At the DFT-r2SCAN level, LaTiFe2Ge2 (P-3m1, No. 164) shows a DOS near EF (about ±0.2 eV) of 0.579 states/eV per atom.
According to DFT-PBEsol, Ru9Al (P-6m2) (-1.5% biaxial strain in the (11-20) plane) has a DOS near EF (about ±0.2 eV) of 0.750 states/eV per atom, an E_strain of 12.62 meV/atom and a mean in-plane normal stress in the tension-positive convention of -10.21 GPa.
According to AM05, MnAlB (C2/m) (+1.2% biaxial strain in the (001) plane) has a DOS near EF (about ±0.2 eV) of 0.265 states/eV per atom.
At the DFT-r2SCAN level, CuSe2 (P6_3/mmc, No. 194) shows a DOS near EF (about ±0.2 eV) of 0.504 states/eV per atom.
At the DFT-r2SCAN level, In2Ga2As3Sb (R3m, No. 160) shows a DOS near EF (about ±0.2 eV) of 0.026 states/eV per atom.
According to AM05, Mg4Ag3 (I4/mmm, No. 139) has a DOS near EF (about ±0.2 eV) of 0.271 states/eV per atom.
At the DFT-HSE06 level, TaTiW2 (Imm2, No. 44) shows a DOS near EF (about ±0.2 eV) of 0.706 states/eV per atom and an avg. Fermi velocity vF of 5.006 10⁵ m/s.
According to GAM, D019 Fe3Ga (P6_3/mmc, No. 194) (+1.5% biaxial strain parallel to (0001)) has a DOS near EF (about ±0.2 eV) of 0.998 states/eV per atom, a spin polarization around the Fermi energy of -66.10 %, a largest local spin magnetic moment μ_spin of 2.727 μB, an E_strain of 4.045 meV/atom and a mean in-plane normal stress in the tension-positive convention of 3.650 GPa. When unstrained Fe3Ga (Fm-3m) is measured, the ordered moment is 2.5 μB (for Fe).
According to DFT-r2SCAN, MoWCo4Ni2 (Cmmm) (+2.4% biaxial strain in the (010) plane) has a DOS near EF (about ±0.2 eV) of 1.112 states/eV per atom, an E_strain of 13.27 meV/atom and a mean in-plane normal stress in the tension-positive convention of 7.158 GPa.
According to DFT-HSE06, Ge3SSeTe4 (P3m1, No. 156) (with the lattice vectors of Hf3SSeTe4) has a DOS near EF (about ±0.2 eV) of 0.556 states/eV per atom.
At the SCAN+rVV10 level, AgSb2Se4 (R-3m, No. 166) (with the lattice vectors of AgSb2Te4) shows a DOS near EF (about ±0.2 eV) of 0.462 states/eV per atom.
At the DFT-PBEsol level, Co2PtPd (P4/mmm) (+1% uniaxial strain along [001], other dimensions held) shows a DOS near EF (about ±0.2 eV) of 1.164 states/eV per atom, a spin polarization around the Fermi energy of -70.08 %, a largest local spin magnetic moment μ_spin of 1.896 μB, an orbital moment m_orb of the most strongly magnetic element of 0.102 μB and a uniaxial tensile stress (negative in compression) of 3.110 GPa.
According to DFT-r2SCAN, PtPdSi (Amm2, No. 38) (-1.5% uniaxial strain parallel to [100]) has a DOS near EF (about ±0.2 eV) of 0.199 states/eV per atom, an E_strain of 0.717 meV/atom and a uniaxial tensile stress (negative in compression) of -1.267 GPa.
At the DFT-HSE06 level, TaIrCo (P6_3/mmc, No. 194) shows a DOS near EF (about ±0.2 eV) of 0.470 states/eV per atom, a G_VRH of 150.7 GPa, a Hill Young's modulus EH of 389.5 GPa, an elastic stiffness constant C11 of 545.7 GPa, an elastic stiffness constant C12 of 253.8 GPa and an elastic stiffness constant C13 of 160.1 GPa.
According to DFT-HSE06, YPd2Al3 (P6/mmm) (+3% biaxial strain in the (10-10) plane, other dimensions held) has a DOS near EF (about ±0.2 eV) of 0.370 states/eV per atom, an E_strain of 26.96 meV/atom and a mean in-plane normal stress in the tension-positive convention of 7.633 GPa.
At the DFT (LDA) level, Ba2Zn2SiPb (P-6m2) shows a DOS near EF (about ±0.2 eV) of 0.388 states/eV per atom.
According to optPBE-vdW, the (100) face of TiIr5 (Cmmm, No. 65) (7.6 Å thick film) has a DOS near EF (about ±0.2 eV) of 1.171 states/eV per atom.
At the DFT-r2SCAN level, Cs2NbF4 (I4/mmm, No. 139) shows a DOS near EF (about ±0.2 eV) of 0.835 states/eV per atom.
At the rev-vdW-DF2 level, Mg4Pt2Ag (R-3m, No. 166) (-2.4% biaxial strain parallel to (0001)) shows a DOS near EF (about ±0.2 eV) of 0.358 states/eV per atom.
According to DFT-PBEsol, NaRuBiSbO6 (R3, No. 146) (-1.2% biaxial strain parallel to (0001)) has a DOS near EF (about ±0.2 eV) of 0.444 states/eV per atom, a spin polarization around the Fermi energy of -95.76 %, a largest local spin magnetic moment μ_spin of 0.783 μB, an E_strain of 2.843 meV/atom and a mean in-plane normal stress in the tension-positive convention of -2.740 GPa.
At the DFT-HSE06 level, V2RhCo (P4/mmm, No. 123) (with the lattice vectors of V2RhPt) shows a DOS near EF (about ±0.2 eV) of 0.875 states/eV per atom and an avg. Fermi velocity vF of 4.369 10⁵ m/s.
According to optB88-vdW, Lu5BiTe4 (Immm, No. 71) has a DOS near EF (about ±0.2 eV) of 0.497 states/eV per atom.
At the optB88-vdW level, HfNi3 (Pm-3m, No. 221) (with the lattice vectors of HfIr3) (remark: doubtful: the average over energy may be far from the value at the Fermi level itself, and can even change the other way) shows a DOS near EF (about ±0.2 eV) of 0.842 states/eV per atom.
According to r2SCAN+rVV10, PtMoS4 (C2/m) (on the lattice of PtMoSe4) has a DOS near EF (about ±0.2 eV) of 0.536 states/eV per atom.